Calculated properties

| compound | space group | case | method | remark | result | lab value |
|---|---|---|---|---|---|---|
| MgTiTa | P4/nmm | - | r²SCAN | - | resistivity times mean free path along worst axis 24.3 ×10⁻¹⁶ Ω m² | - |
| PtTeCl | P42/mmc | - | r2SCAN+rVV10 | - | electrons per atom (filled shells, Pt 5d) 8.7; band centre from the Fermi level (filled shells, Pt 5d) -4.09 eV; electrons per atom (filled shells, Te 5s) 1.9; band centre from the Fermi level (filled shells, Te 5s) -12.39 eV; electrons per atom (filled shells, Te 5p) 3.9; band centre from the Fermi level (filled shells, Te 5p) -4.42 eV | - |
| Y8C3OSe4 | R-3m | - | r²SCAN | - | nearest neighbours (Y–C) 2.52 Å; nearest neighbours (Y–O) 2.57 Å; nearest neighbours (Y–Se) 2.86 Å | - |
| BaGa2As2 | P21/c | As monovacancy (V_As), 4e Wyckoff site, (x, y, z) = (0.29, 0.11, 0.97) | r2SCAN+rVV10 with HSE06 band edges | - | emission width at 300 K (hole capture at charge -3) 0.30 eV | - |
| ErH3O3 | P63/m | - | r²SCAN | not the ground state | volume 8.5 Å³ per atom | volume = 8.50 Å³/atom (diffraction) |
| La6Ge2AsS3 | C2/m | - | r2SCAN+rVV10 | - | elastic constant (C44) 69.0 GPa; elastic constant (C55) 34.0 GPa; elastic constant (C66) 33.0 GPa; elastic constant (C15) 18.9 GPa; elastic constant (C25) -7.9 GPa; elastic constant (C35) -4.7 GPa | - |
| SrV2F6 | P-31m | - | HSE | - | calculated band gap 3.62 eV | - |
| MnFeC | P63mc | - | GGA-PBEsol | - | density 8.00 g/cm³; energy above competing phases 73 meV/atom; states at Fermi level 0.76 per eV per atom | - |
| Al2PAs | P1 | neutral interstitial H atom (H_i), periodic cell with 32 atoms | HSE | doubtful | net spin moment of the cell 0.994 μB | - |
| alpha-As2Te3 | C2/m | Mg on As's site, site 4i at 0.29 0 0.86 | r2SCAN+rVV10 with HSE06 band edges | - | transition level above valence band (0/-1) 0.00 eV; transition level below conduction band (0/-1) 0.76 eV | - |
| P4/mmm FePd(100) on P-6m2 WC(10-10) | - | - | r2SCAN+rVV10 | - | shortest distance across 1.88 Å | - |
| ZnCN2 | I-42d | Mg on Zn's site, in equilibrium with the phases into which the crystal would decompose | r2SCAN with HSE06 band edges | further charges may be stable | formation energy with Fermi level in mid gap 0.34 eV | - |
| Zn6SSe5 | Pmm2 | neutral interstitial O atom (O_i), 24 atoms per supercell, pure elements as reference | r²SCAN | - | formation energy 0.12 eV | - |
| monoclinic As2Se3(010)/cubic BaSnO3(100) | - | - | r2SCAN+rVV10 with HSE06 band edges | - | valence offset (film less substrate) 1.08 eV; conduction offset (film less substrate) 0.465 eV | - |
| VPd6Pt2 | Fmmm | - | r²SCAN | - | states at the Fermi level per eV per atom of its element (V 3d) 0.86; states at the Fermi level per eV per atom of its element (Pd 4d) 0.90; states at the Fermi level per eV per atom of its element (Pt 5d) 0.91 | - |
| AgInSn | Ima2 | - | r²SCAN | - | reflectance (450 nm) 76 %; reflectance (550 nm) 80 %; reflectance (633 nm) 80 %; reflectance (650 nm) 80 % | - |
| LaAg5Cl8 | I-4 | - | r2SCAN shifted to the HSE06 gap | - | refractive index at long wavelengths 1.99; electronic permittivity 3.96; refractive index at 589 nm 2.04; birefringence at long wavelengths 0.012; birefringence at 589 nm 0.013; Abbe number 28 | - |
| CaV2O6 | P4/mmm | - | LDA | - | density of states within about 0.2 eV of the Fermi level 0.143 states/eV per atom | - |
| Hf4CoGa | P4/mcc | - | r²SCAN | - | states at the Fermi level 1.17 per eV per atom | - |
| Sr4NiZn3 | Pmm2 | - | r²SCAN | - | nearest neighbours (Ni–Zn) 2.44 Å; nearest neighbours (Zn–Zn) 2.60 Å; nearest neighbours (Sr–Ni) 3.06 Å; nearest neighbours (Sr–Zn) 3.16 Å | - |
| In2S3 | Fddd | neutral In monovacancy (V_In) (site 1 of 2), 40-atom simulation cell, S-rich chemical potentials | GGA-PBEsol | doubtful: the cell isn't fully relaxed | formation energy 3.69 eV | - |
| Ca5Ga3 | I4/mcm | - | r²SCAN | - | density 2.92 g/cm³; energy above competing phases 6 meV/atom; cohesive energy 2.80 eV/atom; states at Fermi level 0.54 per eV per atom | - |
| β-ZnB4O7 | - | - | r²SCAN | - | distance to the next valence band 0.17 eV | - |
| Zn2HfO4 | Imma | - | GGA-PBEsol | - | transverse speed of sound in a polycrystal 2.761 km/s; elastic Debye temperature 406.7 K | - |
| Cs3SbS4 | Pnma | - | HSE | - | electronic permittivity 3.49; refractive index 1.87; birefringence 0.014; reflectance below the gap 0.092; electronic polarisability 31.0 Å³ per formula unit | - |
| SrMnSb2 | P4/nmm | - | r2SCAN+rVV10 | - | states at the Fermi level 0.15 per eV per atom | - |
| Nb2Pt2S7Te | Pm | - | HSEsol | - | calculated smallest direct gap 0.845 eV | - |
| a-(SnO2)0.79(ZnO)0.21 | - | - | r2SCAN+rVV10 | a learned potential made the glass | density 6.353 g/cm³; Young's modulus 121.110 GPa; mean coordination of the cations 5.559; mean bond length 2.054 Å; formation energy -1.711 eV/atom | - |
| K4(O2)F6 | P-1 | - | r²SCAN | - | mean electron effective mass 18.00 electron masses | - |
| Ba3ScZr2O9 | P-3m1 | - | r²SCAN | - | shear modulus 85.5 GPa; Young's modulus 215 GPa; Poisson ratio 0.26; density 5.85 g/cm³; hydrostatic bulk modulus 148 GPa; universal anisotropy index 0.09 | - |
| MoSeTe | R3m | - | rev-vdW-DF2 | - | mean electron effective mass 0.59 electron masses | - |
| MgPdCuZn | F-43m | - | r²SCAN | metallic, and in good metals electrons carry most of the heat | bulk over shear modulus 3.80; longitudinal sound speed 4.53 km/s; transverse sound speed 2.00 km/s; mean sound speed 2.26 km/s; Debye temperature 278 K; minimum lattice thermal conductivity 0.81 W/(m K) | - |